First-principles data

Task: estimate the r2SCAN with spin–orbit coupling result for Sr2VN3 (Cmce).
Answer: undoped Seebeck coefficient with scattering by density of states (900 K) -665 μV/K

Q: What does r2SCAN+U give for Fe2TiO5 (C2/c)?
A: The magnetic moment is 0.0 μB/atom.

Task: estimate the r2SCAN with spin–orbit coupling result for Mn2PdTe6 (P-31m).
Answer: orbital moments (spins along c, Mn) 0.054 μB and orbital moments (spins along [1 −1 0], Mn) 0.047 μB

Task: estimate the r2SCAN result for lanthanum rhodium boride (La₃Rh₇B₂) (I4/mmm, tetragonal).
Answer: volume 17 Å³/atom

Task: estimate the r2SCAN result for intermetallic TaCu₃Zn₂ (P4/mmm, tetragonal).
Answer: unscreened plasma energy of free electrons 6.61 eV, least unscreened plasma energy over polarisations 4.75 eV, lowest plasmon 14.69 eV, plasmonic quality −ε1/ε2 at 633 nm 1.7, sunlight absorbed by an opaque piece 28 % and daylight through a 10 nm film 54 %

Q: What does HSE06 give for C₉H₈N₂S₅ (P-1, triclinic)?
A: The calculated band gap is 2.8 eV.

Task: estimate the r2SCAN with HSE06 band edges result for c-BN (110) contacted by CrSi (remark: this method failed its lab check).
Answer: electron barrier 2.62 eV and hole barrier 3.16 eV

Q: What does r2SCAN give for intermetallic Ca₂Ni₃Ga₂ (C2/m, monoclinic)?
A: The interband ε2 (0.5 eV) is 54, the interband ε2 (0.75 eV) is 29, the interband ε2 (1 eV) is 21, the interband ε2 (1.25 eV) is 19, the interband ε2 (1.5 eV) is 17 and the interband ε2 (2 eV) is 12.

Q: What does HISS give for In₅N₂AsSb₂ (R3m, rhombohedral)?
A: The density of states within about 0.2 eV of the Fermi level is 0.126 states/eV per atom.

Task: estimate the PBEsol result for a neutral Ga vacancy (site 1 of 4) in Ga₄N₃As (Pmn2₁, orthorhombic) (32-atom cell).
Answer: density of states within about 0.4 eV of the Fermi level 0.213 states/eV per atom

Task: estimate the r2SCAN+rVV10 result for gold chloride (AuCl) (F-43m, cubic).
Answer: formation energy 0.1 eV/atom
Experiment gives AuCl (I41/amd) a formation enthalpy of -35 kJ/mol (298 K, thermochemical tables).

Task: estimate the r2SCAN result for cadmium magnesium zinc telluride (Cd₂Mg₃ZnTe₆) (P1, triclinic).
Answer: lowest optical phonon at the zone centre (negative if imaginary) 35.19 cm⁻¹

Q: What does r2SCANh give for copper cobalt tin sulfide (Cu₂CoSnS₄) (I-42m, tetragonal)?
A: The spin moment of Co is 2.42 μB.

Task: estimate the r2SCAN+rVV10 result for C₁₈H₁₄Cl₂N₂Pd (C2/c, monoclinic).
Answer: formation energy -0.1 eV/atom

Q: What does HSE06 give for Al on Si's site next to a vacancy of C in 3C-SiC (F-43m) (remark: Al_Si(0) may not be converged)?
A: The binding energy (positive if they attract) (Fermi level at the valence band's top) is 1.37 eV and the binding energy (positive if they attract) (between neutral defects) is 2.85 eV.

Task: estimate the r2SCAN result for VCr4Mn5 (P4/mmm).
Answer: states at the Fermi level 0.54 per eV per atom

Q: What does HSE06 give for a Sn vacancy in wurtz-kesterite Li₂ZnSnSe₄?
A: The transition level above valence band (-2/-3) is 2.53 eV and the transition level below conduction band (-2/-3) is 0.04 eV.

Task: estimate the r2SCAN result for Ca2TiPt3Ge4 (P-4m2).
Answer: mean Bader charge (Ca) 1.44 e, mean Bader charge (Ti) 1.37 e, mean Bader charge (Pt) -1.31 e and mean Bader charge (Ge) -0.08 e

Q: What does r2SCAN give for intermetallic Y₃Ru₃Ga₈ (Immm, orthorhombic)?
A: The plasma frequency is 2.90 eV, the rms Fermi velocity is 3.73 ×10⁵ m/s, the resistivity times mean free path is 23.4 ×10⁻¹⁶ Ω m², the lowest plasma frequency is 2.08 eV, the highest plasma frequency is 3.26 eV and the resistivity times mean free path along best axis is 18.8 ×10⁻¹⁶ Ω m².

Task: estimate the r2SCAN result for intermetallic MnFe₃Al (P2₁/c, monoclinic).
Answer: site moments (Mn) 3.32 μB and site moments (Al) -0.13 μB

Task: estimate the r2SCAN result for intermetallic SrGaAl₃ (I4mm, tetragonal).
Answer: shear modulus 37.7 GPa, Young's modulus 93.3 GPa, Poisson ratio 0.24, density 3.68 g/cm³, hydrostatic bulk modulus 58.8 GPa and universal anisotropy index 0.06

Task: estimate the r2SCAN result for SrScAg2 (P4/mmm).
Answer: resistivity at 300 K 24 μΩ cm

Q: What does r2SCAN+rVV10 with HSE06 band edges give for Br on Se's site in In4Se3 (Pnnm) (site 4g at 0.34 0.42 0, in the growth that favours it most)?
A: The formation energy with Fermi level at valence band top (charge +1) is -0.21 eV and the formation energy with Fermi level at valence band top (charge 0) is 0.38 eV.

Q: What does r2SCAN+rVV10 give for silver tantalum vanadium sulfide (Ag₆TaVS₈) (P-4m2, tetragonal) (at 300 K)?
A: The lattice thermal conductivity within one 100 nm grain (a) is 0.81 W/(m K), the lattice thermal conductivity within one 100 nm grain (b) is 0.81 W/(m K) and the lattice thermal conductivity within one 100 nm grain (c) is 0.90 W/(m K).

Task: estimate the HSE06 with r2SCAN's spin-orbit shift result for the 2D heterostructure InOCl/SnSe₂.
Answer: calculated lower sheet's gap 1.45 eV and calculated upper sheet's gap 4.25 eV

Q: What does r2SCAN give for titanium tantalum germanide (Ti₂TaGe₂) (P4/mbm, tetragonal)?
A: The density is 8.75 g/cm³, the energy above competing phases is -1 meV/atom, the cohesive energy is 5.66 eV/atom and the states at Fermi level is 0.43 per eV per atom.

Q: What does r2SCAN give for Cu₃Si₃B₂ (R-3m, rhombohedral)?
A: The formation energy is 0.3 eV/atom.

Q: What does r2SCAN with HSE06 band edges give for a H interstitial defect in sphalerite (ZnS)?
A: The transition level above valence band (+1/-1) is 2.17 eV and the transition level below conduction band (+1/-1) is 1.20 eV.

Task: estimate the r2SCAN result for intermetallic VPd₂Au₂ (I4/mmm, tetragonal).
Answer: unscreened plasma energy of free electrons 4.84 eV, plasmonic quality −ε1/ε2 at 633 nm 0.40, sunlight absorbed by an opaque piece 32 %, daylight through a 10 nm film 21 % and mean interband ε2 from 800 to 2500 nm 49

Task: estimate the r2SCAN result for sodium cobalt fluoride (Na₂CoF₆) (Fm-3m, cubic).
Answer: density 3.292 g/cm³, mean distance to the nearest neighbour 2.028 Å, lattice constant a 7.616 Å and mean distance from the Na site to its 12 nearest neighbours 2.693 Å

Task: estimate the r2SCAN+rVV10 result for PaOI₃ (C2/m, monoclinic).
Answer: electrons per atom (filled shells, I 5p) 5.1 and band centre from the valence band top (filled shells, I 5p) -1.57 eV

Task: estimate the r2SCAN with spin–orbit coupling result for intermetallic Nb₃Fe₈Rh (P3m1, trigonal).
Answer: orbital moments (spins along a, Rh) 0.081 μB